We ran r2SCAN with spin–orbit coupling on Ca2Sb2O7 (space group Fd-3m) (remark: The undoped crystal's own electrons and holes change the coefficient by 10 μV/K or more up to 10¹⁹ per cm³ at 600 K and up to 10²⁰ at 900 K, and the second set's often at heavier doping and lower temperature too. Those values, of which some even have their sign reversed, hang on the gap, and on giving electrons and holes the same relaxation time. r2SCAN usually makes a gap too narrow. HSE06 gives these bands a gap of 1.44 eV) and found that its undoped Seebeck coefficient (600 K) is -388 μV/K and its undoped Seebeck coefficient (900 K) is -270 μV/K.
When TaCo₃ (space group R3̄m, rhombohedral) is calculated with DFT-r2SCAN, the mean field temperature is 312 K and the Curie Weiss temperature is 311 K.
When Ba2YCr3O7 (space group Pmmm) (at 600 K) is calculated with r2SCAN+U, the frequency below which heat is carried in 100 nm grains (50%) is 101 cm-1 and the frequency below which heat is carried in 100 nm grains (90%) is 415 cm-1.
When Ca₂YAl (space group P4mm, tetragonal) is calculated with DFT-r2SCAN, the mean Bader charge (Ca) is 1.08 e, the mean Bader charge (Y) is 0.07 e and the mean Bader charge (Al) is -2.23 e.
When vacancy-ordered double perovskite Rb₂PdCl₆ (at 300 K) is calculated with r2SCAN+rVV10, the lattice thermal conductivity is 0.97 W/(m K), the isotopically pure lattice thermal conductivity is 0.98 W/(m K), the lattice thermal conductivity in 100 nm grains is 0.85 W/(m K), the lattice thermal diffusivity is 0.65 mm²/s, the isochoric heat capacity is 1.50 MJ/(m³ K) and the heat capacity weighted anharmonic linewidth percent of frequency is 5.3.
We ran r2SCAN+rVV10 on ScNb4Te8 (space group P63/mmc) and found that its mean Bader basin volume (Sc) is 11.5 Å³, its mean Bader basin volume (Nb) is 16.3 Å³ and its mean Bader basin volume (Te) is 33.5 Å³.
We ran r2SCAN with spin–orbit coupling on TeSO₅ (space group P1̄, triclinic) and found that its valence spin splitting is 0.00 meV, its valence spin splitting coefficient α is 0.00 eV Å, its conduction spin splitting is 0.00 meV and its conduction spin splitting coefficient α is 0.00 eV Å.
When Ru₂HfSi (space group Fm3̄m, cubic) is calculated with DFT-r2SCAN, the cohesive energy with spin-orbit coupling is 6.57 eV/atom.
We ran r2SCAN shifted to the HSE06 gap on CeGdZn2As2O2 (space group P4mm) and found that its refractive index at long wavelengths is 2.85, its electronic permittivity is 8.12, its refractive index at 589 nm is 3.14, its birefringence at long wavelengths is 0.152, its birefringence at 589 nm is 0.074 and its onset of direct absorption at 1 per μm is 1.52 eV.
When Y₂CuGa (space group P2₁/m, monoclinic) is calculated with DFT-r2SCAN, the formation energy is -0.47 eV/atom.
When BaSrAg₂Sb₂ (space group P3̄m1, trigonal) is calculated with DFT-r2SCAN, the volume is 30.2 Å³/atom.
We ran DFT-r2SCAN on HfCoRu₂C (space group P4/mmm, tetragonal) and found that its field gradient Vzz (C) is 0.28 ×10²¹ V/m² and its field gradient's asymmetry (C) is 0.00.
When Ba2CoMoO6 (space group Fm-3m) is calculated with r2SCAN+U and HSE06, the static dielectric constant is 24.2.
When ZrSi2-type HfGe₂ is calculated with DFT-r2SCAN, the product of λ and the phonons' mean square energy in r2SCAN is 119 meV² and the logarithmic mean energy of the phonons that couple is 16.3 meV.
When p-type conduction in soluble anhydrite (CaSO₄) (space group P6₄22, hexagonal) is calculated with HSE06 with spin–orbit coupling, the Seebeck coefficient at 300 K (doping 1e+18 per cm³) is 666 μV/K, the Seebeck coefficient at 300 K (doping 1e+19 per cm³) is 468 μV/K, the Seebeck coefficient at 300 K (doping 1e+20 per cm³) is 274 μV/K and the Seebeck coefficient at 300 K (doping 1e+21 per cm³) is 110 μV/K.
When La₃In (space group P6₃/mmc, hexagonal) is calculated with DFT-r2SCAN, the absorption of a small sphere in water (400 to 700 nm) is 15 μm²/μm³ and the absorption of a small sphere in water (700 to 1350 nm) is 4.0 μm²/μm³.
When RaLaAlO₄ (space group P2₁2₁2₁, orthorhombic) is calculated with r2SCAN+U, at the ground state's structure, the estimated depth of Ce³⁺'s 5d level below the conduction band is 0.79 eV.
When C49 TiSi₂ (space group Cmcm, orthorhombic) is calculated with DFT-r2SCAN, the lattice constant a is 3.529 Å, the lattice constant b is 13.54 Å, the lattice constant c is 3.565 Å, the density is 4.057 g/cm³ and the mean distance to the nearest neighbour is 2.489 Å. Experiment gives it a density of 3.85 g/cm³ (C49, X-ray). Experiment gives TiSi2 (Cmcm) a = 3.55, b = 13.49, c = 3.55 Å (film, X-ray diffraction, on the paper's own axes).
We ran GW (G0W0@HSE06) on Mg2Be2SSe3 (space group P3m1) and found that its calculated smallest direct gap is 4.843 eV.
When Na₃Y₂PuSe₆ (space group C2/m, monoclinic) is calculated with r2SCAN+rVV10, the electron density of states mass is 14 m_e, the effective density of conduction states at 300 K is 1.3e+21 per cm³, the distance to the next conduction band of its spin is 0.03 eV, the hole density of states mass is 20 m_e, the effective density of valence states at 300 K is 2.2e+21 per cm³ and the distance to the next valence band of its spin is 0.11 eV.
We ran r2SCAN+rVV10 on Rh(111) bonded to Li₂O(111) (remark: this method failed a lab check: a work of adhesion's change between two substrates) and found that its work of separation is 0.770 J/m², its work of adhesion (at most twice the metal's surface energy) is 0.768 J/m² and its contact angle is 135 degrees.
When Fe₂MnGe (space group Fm3̄m, cubic) is calculated with DFT-r2SCAN, the plasma frequency is 2.82 eV, the rms Fermi velocity is 2.50 ×10⁵ m/s and the resistivity times mean free path is 19.1 ×10⁻¹⁶ Ω m².
When Y₂RhIrAl₄ (space group Amm2, orthorhombic) is calculated with DFT-r2SCAN, the states at Fermi level with spin-orbit coupling is 0.60 per eV per atom and the cohesive energy with spin-orbit coupling is 5.17 eV/atom.
When Nb3RhC (space group Cmcm) is calculated with DFT-r2SCAN, the resistivity times mean free path along worst axis is 14.6 ×10⁻¹⁶ Ω m².